PBEsol+U run on EuMg2Ag in Cmcm finished: net magnetization = 1.82 μB per atom
r²SCAN+rVV10 run on AgRu2P3 in Pm, monoclinic (remark: the magnetic order is undecided) finished: net magnetization = 0.01 μB per atom
r²SCAN+U run on RbCrSnO4 in Pm finished: net magnetization = 0.00 μB per atom
vdW-DF2 run on hexagonal GaPtMn (remark: in its own antiferromagnetic order) finished: net magnetization = 0.00 μB per atom; vs measured: saturation moment per atom 1.1 μB (single crystal, 2 K, SQUID-VSM magnetometry)
r²SCAN run on Th2C2Sb in C2/m, monoclinic finished: net magnetization = 0.00 μB per atom
PBEsol run on VTe2 in P-3m1, on the lattice of SnTe2 finished: net magnetization = 0.58 μB per atom
r²SCAN run on IrRuTi2 in Fm-3m, cubic finished: net magnetization = 0.04 μB per atom
r²SCAN run on V2Hf in I4/mmm, tetragonal finished: net magnetization = 0.00 μB per atom
r²SCAN run on CsCl-type MnNi finished: net magnetization = 2.38 μB per atom
LDA run on NiSr2O3Cl in P4/nmm, tetragonal, (100) surface, 5.7 Å film finished: net magnetization = 0.19 μB per atom
r²SCAN+rVV10 run on Ba3MgTl in Cmcm finished: net magnetization = 0.00 μB per atom
r²SCAN run on NaSbN2 in Pna21 finished: net magnetization = 0.00 μB per atom
r²SCAN+rVV10 run on TaBiLi2O6 in R3, rhombohedral finished: net magnetization = 0.00 μB per atom
r²SCAN run on GdIn3O6 in Pc (remark: the magnetic order is undecided) finished: net magnetization = 0.00 μB per atom
PBEsol+SOC run on PdMn in P4/mmm, tetragonal finished: net magnetization = 0.00 μB per atom
r²SCAN+U run on Co3Li5O8 in P1, triclinic finished: net magnetization = 0.00 μB per atom